Computed values

Within DFT-r2SCAN, Sc3IrGa2 in P4/mmm is found to have a N(E_F) with SOC of 0.41 per eV per atom.

Within r2SCAN+rVV10, triclinic C3H4N4 in P-1, #2 is found to have a K/μ of 2.06, a longitudinal wave speed c_L of 4.24 km s⁻¹, a speed of sound (transverse waves) of 2.30 km s⁻¹, a v_m of 2.57 km s⁻¹, a θ_Debye of 367 K and a minimum lattice thermal conductivity κ_min of 1.1 W/(m·K).

monoclinic TcInLi4O6 in C2, #5 was studied in DFT-r2SCAN, where its formation energy per atom equals -1.9 eV per atom.

Within r2SCAN with HSE06 band edges, P on Si's site in Cu2ZnSiTeS3 in Cm (in the growth that favours it most) is found to have a formation energy (E_F = E_g/2) of 2.51 eV.

Within DFT-r2SCAN, cubic Ga6Pt7Mg4 in Im-3m, #229 (remark: metallic, and in good metals electrons carry most of the heat) is found to have a K/μ of 2.92, a longitudinal wave speed c_L of 4.27 km s⁻¹, a speed of sound (transverse waves) of 2.07 km s⁻¹, a v_m of 2.33 km s⁻¹, a θ_Debye of 274 K and a minimum lattice thermal conductivity κ_min of 0.73 W/(m·K).

triclinic C8H20N14Ni in P-1, #2 was studied in r2SCAN+rVV10, where its K_0 equals 22 GPa.

Cs2SrMg2S4 in C2/m was studied in MACE-MPA-0+D3(BJ) (machine-learned potential), where its lowest zone-centre optic mode frequency (negative when imaginary) equals 40.60 cm⁻¹.

Within r2SCAN+rVV10 shifted to the HSE06 gap, C8H8N2O2S4Zn in P-1 is found to have a zero-frequency electronic refractive index of 1.91, an optical permittivity ε_opt of 3.66, a RI at 589 nm of 1.98, a long-wavelength refractive-index anisotropy of 0.236, an optical anisotropy Δn (589 nm) of 0.258 and an Abbe value of 17.

a (110)-oriented tetragonal GaAg2BS4 surface in I-4, #82 (top layer S, then AgB, from the bulk band edges) was studied in DFT-r2SCAN, where its surface electron affinity equals 3.9 eV.

triclinic C7H5NO5 in P-1, #2 was studied in r2SCAN+D3(BJ)-ATM, where its average electron effective mass equals 3.54 m0.

orthorhombic FeKCl3 in Pnma, #62 (300 K) was studied in r2SCAN+U, where its median group velocity of heat-carrying phonons along the direction of lowest thermal conductivity equals 1.7 km s⁻¹ and its κ-weighted median phonon lifetime for transport along the least conductive direction equals 5.5 ps.

Helium diffusing interstitially in cubic rhodium in Fm-3m, #225 (fcc) was studied in DFT-r2SCAN, where its migration barrier for 3D diffusion equals 0.12 eV.

Within rev-vdW-DF2, monoclinic Sn3SSe5 in Cm, #8 is found to have a theoretical energy gap of 0.4 eV. In the lab, Sn3SSe5 (alloy, P-3m1) shows an optical gap of 1.41 eV (300 K, piezoreflectance).

Holes in KCuThS3 in Cmcm was studied in r2SCAN + SOC, where its maximum PF/τ at 300 K equals 9.5 ×10¹⁰ W/(m K² s), its maximum PF/τ at 600 K equals 22 ×10¹⁰ W/(m K² s) and its maximum PF/τ at 900 K equals 27 ×10¹⁰ W/(m K² s).

triclinic Nb2Cu3O8 in P-1, #2 was studied in r2SCAN shifted to the HSE06 gap, where its zero-frequency electronic refractive index equals 2.18, its optical permittivity ε_opt equals 4.74, its RI at 589 nm equals 2.25, its long-wavelength refractive-index anisotropy equals 0.209, its optical anisotropy Δn (589 nm) equals 0.239 and its Abbe value equals 20.

tetragonal MnNbLaGe2 in I-4m2, #119 was studied in DFT-r2SCAN, where its number of electrons in occupied 5d states per La atom equals 2.1, its occupied La 5d band center relative to the Fermi level equals -2.50 eV, its number of electrons in occupied 4f states per La atom equals 0.2, its occupied La 4f band center relative to the Fermi level equals -1.52 eV, its number of electrons in occupied 4d states per Nb atom equals 4.4 and its occupied Nb 4d band center relative to the Fermi level equals -1.88 eV.

Within DFT-r2SCAN, monoclinic Ru2Sr2As2N in C2/m, #12 is found to have a Sr 4d contribution to N(E_F) in states per eV per Sr atom of 0.23, a Ru 4d contribution to N(E_F) in states per eV per Ru atom of 0.86, an As 4s contribution to N(E_F) in states per eV per As atom of 0.019, an As 4p contribution to N(E_F) in states per eV per As atom of 0.24 and a N 2p contribution to N(E_F) in states per eV per N atom of 0.31.

Within DFT-r2SCAN, orthorhombic ThCs2F6 in Immm, #71 is found to have an EFG V_zz (Cs) of -7.40 ×10²¹ V/m², an asymmetry parameter η of the Cs EFG tensor of 0.24, a magnitude of C_Q(Cs) of 0.614 MHz, a maximum cesium nuclear quadrupole resonance (NQR) frequency of 0.131 MHz, an EFG V_zz (Th) of -25.1 ×10²¹ V/m² and an asymmetry parameter η of the Th EFG tensor of 0.99.

Within DFT-r2SCAN, Sr2GaSn3 in Cm is found to have a number of electrons in occupied 5p states per Sn atom of 3.1 and an occupied Sn 5p band center relative to the Fermi level of -2.20 eV.

Within r2SCAN with HSE06 band edges, Bi(V) in tetragonal zircon bismuth vanadate (remark: further charges may be stable) is found to have an ε(1+/3+) − E_v of 0.50 eV, an E_c − ε(1+/3+) of 3.24 eV, an ε(0/1+) − E_v of 0.61 eV, an E_c − ε(0/1+) of 3.13 eV, an ε(2-/0) − E_v of 1.84 eV and an E_c − ε(2-/0) of 1.90 eV.

monoclinic Mn2ZnNa2O6 in C2/m, #12 was studied in r2SCAN+U, where its T_C equals 26 K, its T_MF equals 66 K, its Weiss temperature θ_W equals 66 K, its magnon bandwidth W equals 22 meV, its spin stiffness D equals 7.1 meV Å² and its exchange constant A equals 0.14 pJ/m.

Within DFT-r2SCAN, Y4Pd2InGe4 in C2/m is found to have a ħω_p (intraband, unscreened) of 2.18 eV, a minimum Drude plasma frequency over polarization directions of 1.56 eV, a lowest plasmon energy of 14.71 eV, a solar energy absorption of an opaque layer of 49 %, a T_lum (film thickness 10 nm) of 22 % and a spectral width of the hyperbolic regime of 0.00 eV.

hexagonal Ti5LiO4 in P63/mmc, #194 was studied in r2SCAN+rVV10, where its K_0 equals 179 GPa.

Within DFT-r2SCAN, triclinic sodium orthotitanate in P-1, #2 is found to have a wavenumber of the most intense infrared band of 708 cm⁻¹, an intensity of the strongest IR band of 844 km/mol, a total infrared absorption intensity of 3743 km/mol and an ω_LO,max of 811 cm⁻¹.

Within PBEsol+DMFT at 600 K with a fixed double counting, HfCoSn in P-62m (double counting: fixed, bands: pbesol, kelvin: 600) is found to have a magnetic-ion character at the poorer band edge in DMFT, set to 0 if gapless or if a wide band determines the gap of 0.00 %.

Within G₀W₀@r2SCAN, with the vacuum from r2SCAN, a (100)-oriented orthorhombic CdSiN2 surface in Pna21, #33 is found to have a G0W0 electron affinity of the most stable surface of 3.44 eV and a G0W0 ionization potential of the most stable surface of 6.46 eV.

Within r2SCAN with HSE06 band edges, Va(As) in orthorhombic FeAs4 in C2221, #20 (8c site at fractional coordinates (0.22, 0.48, 0.7), growth optimized for forming this defect) is found to have a formation energy at the VBM for charge state -1 of 2.48 eV and a formation energy at the VBM for charge state -2 of 3.55 eV.

orthorhombic Pt5RhV2 in Amm2, #38 was studied in DFT-r2SCAN, where its volume magnetization μ_0M equals 0.13 T and its spin polarization at E_F equals 59 %.

monoclinic Ti6KO12 in C2/m, #12 was studied in DFT-r2SCAN, where its formation energy per atom equals -3.2 eV per atom.

Within DFT-r2SCAN, Ti4Mn3Rh in Pmmm is found to have a cell volume per atom of 14 Å^3/atom.

brownmillerite-type FeMnCa2O5 (300 K) was studied in r2SCAN+U, where its median mean free path (MFP) of heat-conducting phonons equals 31 nm, its v_median of heat-carrying phonons equals 3.4 km s⁻¹ and its κ-weighted median phonon relaxation time equals 6.4 ps.

SrCaPt4 in F-43m was studied in DFT-r2SCAN, where its absorption cross section per particle volume (C_abs/V) for a small sphere immersed in water, 400 to 700 nm equals 21 μm²/μm³ and its absorption cross section per particle volume (C_abs/V) for a small sphere immersed in water, 700 to 1350 nm equals 4.9 μm²/μm³.